Computed values

Formula, Symmetry, Case, experiment, Functional, Result
KSnAs, P63mc, -, "optical gap = 0.65 eV (from a Tauc plot for an indirect gap, at an unstated temperature, by diffuse reflectance)", GW (G₀W₀@r2SCAN), calculated direct band gap 1.16 eV; QP renormalization factor Z_VBM 0.75; quasi-particle pole strength at the conduction band bottom 0.78; calculated band-gap energy (incl. SOC) 1.09 eV; calculated smallest same-k valence-to-conduction gap with SOC 1.13 eV
Os3 P3 Se1 Te2, P21/c, -, -, HSE06, calculated direct band gap 2.14 eV
WP3O9, Cc, -, -, r2SCAN+U, calculated direct band gap 3.75 eV; calculated band-gap energy (incl. SOC) 3.65 eV
Bi1 Ga1 O6 Sr3, P21/c, -, -, r²SCAN, calculated direct band gap 3.06 eV; calculated band-gap energy (incl. SOC) 2.31 eV
Cs1 O12 Se2 Ta3, P-3m1, at the r²SCAN equilibrium geometry, -, PBE0, calculated direct band gap 4.94 eV
Mo2 O8 Zr1, P-3m1, -, -, HSE06, calculated direct band gap 4.69 eV; calculated band-gap energy (incl. SOC) 4.58 eV
C9H17Cl4N3O5Pt, P-1, -, -, r2SCAN+rVV10, calculated direct band gap 2.55 eV; calculated band-gap energy (incl. SOC) 2.47 eV
MnAl2O4 spinel, Fd-3m, -, -, HSE06, calculated direct band gap 4.59 eV
Ac1 As4 Pa1 Sr2, P2/m, -, -, HSE06, calculated direct band gap 0.83 eV; calculated band-gap energy (incl. SOC) 0.63 eV; calculated smallest same-k valence-to-conduction gap with SOC 0.69 eV
Ba5 Bi2 Ge1, Pnma, -, -, HSE06, calculated direct band gap 0.81 eV; calculated band-gap energy (incl. SOC) 0.53 eV; calculated smallest same-k valence-to-conduction gap with SOC 0.53 eV
LiTaCl6, P-31m, -, -, HSE06, calculated direct band gap 3.78 eV; calculated band-gap energy (incl. SOC) 3.72 eV; calculated smallest same-k valence-to-conduction gap with SOC 3.75 eV
C4H14Br4N2Pb, P-1, -, -, HSE06, calculated direct band gap 3.25 eV; calculated band-gap energy (incl. SOC) 2.43 eV; calculated smallest same-k valence-to-conduction gap with SOC 2.43 eV
cubic double perovskite Ba2ZnWO6, -, -, -, HSE06, calculated direct band gap 4.56 eV; calculated band-gap energy (incl. SOC) 4.46 eV
Cs3 F6 Hg1, P21/c, -, -, r²SCAN, calculated direct band gap 0.37 eV; calculated band-gap energy (incl. SOC) 0.39 eV
Ca2 N2 Ni1, I4/mmm, -, -, HSE06, calculated direct band gap 2.72 eV
C10H6Br2Cl2CuF2N2, P21/c, -, -, HSE06, calculated direct band gap 3.51 eV